Q: What does r2SCAN+U give for the (101) surface of ZnNi4O5 [C2/m] (ending in ZnNi4O5 over ZnNi4O5)?
A: The filled surface states above valence top is 0.11 eV, the empty surface states below conduction bottom is 0.33 eV and the tensile surface stress averaged over directions is 3.7 N/m.

Task: estimate the r2SCAN result for Al on B's site next to N on B's site in h-BN [P63/mmc].
Answer: metastable transition level above valence band (0/-1) 4.48 eV

Q: What does r2SCAN give for Zr4N [Pm-3m]?
A: The unscreened plasma energy of free electrons is 4.48 eV, the lowest plasmon is 12.43 eV, the plasmonic quality −ε1/ε2 at 633 nm is 0.03, the sunlight absorbed by an opaque piece is 41 %, the daylight through a 10 nm film is 23 % and the mean interband ε2 from 800 to 2500 nm is 33.

Task: estimate the r2SCAN result for Ba2MoO5 [I4mm] (remark: signs depend on the cell's orientation).
Answer: Pockels coefficient (r33) 2.49 pm/V, Pockels coefficient (r51) -2.02 pm/V and Pockels coefficient (r13) -0.14 pm/V

Task: estimate the r2SCAN result for AgMg5O6 [C2/m].
Answer: hole mass (along b) 5.9 m_e, hole mass (at 6° from c) 8.0 m_e and hole mass (at 6° from the normal to the bc plane) 9.5 m_e

Task: estimate the r2SCAN result for ScSi2 [Cmcm].
Answer: volume 16.8 Å³ per atom
Measurements on ScSi2 (P6/mmm) find a volume of 14.97 Å³/atom (diffraction).

Q: What does r2SCAN give for CrRhSnO6 [P42nm]?
A: The states at Fermi level with spin-orbit coupling is 0.08 per eV per atom.

Task: estimate the r2SCAN+rVV10 shifted to the HSE06 gap result for AgXeF9 [I4/m].
Answer: onset of direct absorption at 1 per μm 4.05 eV, calculated onset above band gap 0.48 eV, onset of direct absorption at 10 per μm 4.93 eV, direct absorption at 589 nm 0.00 per μm and efficiency of an ideal solar cell 0.5 μm thick by direct absorption 0.2 %

Task: estimate the HSE06 result for Sc on Mg's site next to Sc on Mg's site in MgO [Fm-3m].
Answer: transition level above valence band (+2/+1) 5.12 eV, transition level below conduction band (+2/+1) 1.42 eV, transition level above valence band (+1/0) 6.06 eV and transition level below conduction band (+1/0) 0.49 eV

Q: What does rev-vdW-DF2 give for TaSn4Se10 [P-3m1] (remark: doubtful: the cell's symmetry or starting geometry may have kept it from a lower structure)?
A: The density of states within about 0.4 eV of the Fermi level is 0.208 states/eV per atom.

Task: estimate the PBEsol result for SrRh2Bi2(010) surface [P21/m] (film thickness 9.5 Å).
Answer: surface energy 0.75 J/m²

Task: estimate the HISS result for Sb substituting for Se in a sheet of Ga2SeS (1 in 8).
Answer: calculated widest gap near the Fermi level 1.831 eV, calculated gap between filled and empty levels 1.162 eV, net spin moment of the cell 1 μB and largest spin moment on one atom 0.287 μB

Task: estimate the HSE06 + SOC result for holes in 1T-HfS2 [P-3m1].
Answer: highest power factor over relaxation time (300 K) 11 ×10¹⁰ W/(m K² s), highest power factor over relaxation time (600 K) 29 ×10¹⁰ W/(m K² s) and highest power factor over relaxation time (900 K) 55 ×10¹⁰ W/(m K² s)

Q: What does r2SCAN + SOC give for ErZnAsO [P4/nmm]?
A: The undoped Seebeck coefficient with scattering by density of states (900 K) is 603 μV/K.

Q: What does r2SCAN + SOC give for FrTl3Cl8 [P-3m1]?
A: The valence spin splitting is 0.00 meV, the valence spin splitting coefficient α is 0.00 eV Å, the conduction spin splitting is 0.00 meV and the conduction spin splitting coefficient α is 0.00 eV Å.

Task: estimate the r2SCAN result for pyrite-type PbO2(001) surface [Pa-3] (film thickness 8.1 Å).
Answer: surface energy 1.14 J/m²